Task: estimate the r2SCAN result for Ag6 Ga3 Mg2 in P-1.
Answer: volume 17.6 Å³ per atom

Task: estimate the r2SCAN result for RhCu6 in R-3m.
Answer: volume 11.9 Å³ per atom

Q: What does SevenNet-0 (machine-learned potential) give for Mo3 Ti1 in R-3m ((11-20) in-plane biaxial strain of -3%)?
A: The volume is 15.8 Å³ per atom.

Task: estimate the r2SCAN result for Na2 O6 Pd1 Tl2 in C2/m.
Answer: volume 13.9 Å³ per atom

Q: What does PBEsol give for O6 Sr1 V2 in C2/m (pressure: 6 GPa)?
A: The volume is 12.1 Å³ per atom.
Experiment gives O6 Sr1 V2 (Pnma) at ambient pressure a volume of 12.49 Å³/atom (diffraction).

Q: What does WC give for H2 Rb2 S1 in C2/c?
A: The volume is 22.6 Å³ per atom.

Q: What does rev-vdW-DF2 give for Pb2BiAuS4 in Cm?
A: The volume is 26.1 Å³ per atom.

Task: estimate the r2SCAN result for Rb1 Sc1 Te2 in R-3m (uniaxial strain ε = -0.5% along [1-100]).
Answer: volume 34.2 Å³ per atom

Task: estimate the PBEsol result for Al3 B1 Ga1 P5 in R3m ((0001) in-plane biaxial strain of +1%).
Answer: volume 18.9 Å³ per atom

Q: What does r²SCAN+rVV10 give for Cl3 O1 Os1 in P4<sub>2</sub>/mnm?
A: The volume is 20.6 Å³ per atom.

Task: estimate the r²SCAN+rVV10 result for In6 Mg2 Sn1 in P-1.
Answer: volume 24.7 Å³ per atom

Task: estimate the GAM result for Al1 Sc2 Si2 in Immm.
Answer: volume 16.2 Å³ per atom

Task: estimate the vdW-DF3-opt1 result for As2 In5 N1 P2 in R3m.
Answer: volume 24.6 Å³ per atom

Task: estimate the r2SCAN result for Al1 Co2 Zr6 in Immm.
Answer: volume 19.7 Å³ per atom

Q: What does r2SCAN give for Cd2 In3 Pt2 in Cmc2<sub>1</sub>?
A: The volume is 22.8 Å³ per atom.

Q: What does PBEsol give for Mg1 N4 Ti2 V1 in I-4m2?
A: The volume is 9.1 Å³ per atom.